DFT results

When Cd3SnZnSe5 (space group R3m, no. 160) is calculated with PET-OMat-S (machine-learned potential), the volume is 23.7 Å³ per atom.
When KZn2BO3Cl2 (space group R32, no. 155) is calculated with MS-B86bl, the volume is 22.2 Å³ per atom.
We ran r2SCAN meta-GGA on Hf2Pd9Bi (space group P4/mmm) and found that its volume is 16.3 Å³ per atom.
When Y4SbAsS2 (space group P2/m, no. 10) is calculated with r2SCAN meta-GGA, the volume is 24.2 Å³ per atom.
When Al4Si3N8 (space group R3m, no. 160) is calculated with HSE06 hybrid DFT, the volume is 10.3 Å³ per atom.
When Cs4Au2Cu2TeSe2S (space group P1) is calculated with r2SCAN meta-GGA, the volume is 39.1 Å³ per atom.
We ran r2SCAN+rVV10 on selenium disulphide (space group P1, no. 1) and found that its volume is 28.2 Å³ per atom.
Measurements on unstrained LaCuO3 (R-3c) find a volume of 11.54 Å³/atom (diffraction). When rhombohedral perovskite LaCuO3 (+1.2% uniaxial strain along [0001]) is calculated with r2SCAN meta-GGA, the volume is 11.5 Å³ per atom.